DFT results

Compound	Symmetry	Case	Functional	Remark	Top optical phonon [cm-1]	lab value
BaP	P-62m, #189	-	r²SCAN	without LO-TO splitting	430	-
Sn3Ge3Si2	R3m, #160	-	GGA-PBEsol	without LO-TO splitting	334	-
PdCuAsO	P4/nmm	-	GGA-PBEsol	without LO-TO splitting	516	-
Mn(H2PO2)2	R-3	-	r²SCAN	without LO-TO splitting	2440	-
Pd7Ni	Fm-3m	-	HSE	without LO-TO splitting	238	-
In2Ga4AlSb7	Imm2	-	GGA-PBEsol	without LO-TO splitting	319	-
AgScS2	C2/m, #12	-	r²SCAN	without LO-TO splitting	354	-
InGa3N4	R3m, #160	-	r²SCAN	without LO-TO splitting	729	-
Ba2Hf7O16	R-3	-	PBE0	without LO-TO splitting	779	-
Ag2Ga2STe3	C2	at 4.5 GPa	r²SCAN	without LO-TO splitting	354	-
RuIrF6	R-3	-	r²SCAN	without LO-TO splitting	551	-
half-Heusler ZrRuTe	-	-	r²SCAN	without LO-TO splitting	210	-
Fe5Si3O12	Cc, #9	-	r2SCAN+U	without LO-TO splitting	1013	-
1T-PtS2	P-3m1	-	revPBE	it relaxed far from the starting structure; without LO-TO splitting	320	PtS2 (P-3m1): highest zone-centre phonon = 343 cm⁻¹ (film, Raman)
MgZrIrTl	F-43m	-	GGA-PBEsol	without LO-TO splitting	281	-
SrCuAgPbSSe3	P1, #1	-	r²SCAN	without LO-TO splitting	310	-
Hf6PtAl2	P-62m, #189	at p = 2 GPa	PET-MAD-S 1.6 (machine-learned potential)	without LO-TO splitting	316	-
CoMn(PO4)2	P21/m	-	r2SCAN+U	without LO-TO splitting	1192	-
MgSc2Ge2	P4/mbm	-	GGA-PBEsol	without LO-TO splitting	296	-
TaF3Cl	Pm-3m	-	GGA-PBEsol	without LO-TO splitting	410	-
YLF (lithium yttrium fluoride)	-	-	r2SCAN+rVV10	without LO-TO splitting	490	highest zone-centre phonon = 447 cm⁻¹ (Raman)
Sr10MgRu4O20	I4/m, #87	-	r²SCAN	without LO-TO splitting	802	-
BaZnOSe	P3m1, #156	-	PET-MAD-S 1.6 (machine-learned potential)	without LO-TO splitting	533	-
YSc2InN4	Cmmm	-	r²SCAN	without LO-TO splitting	634	-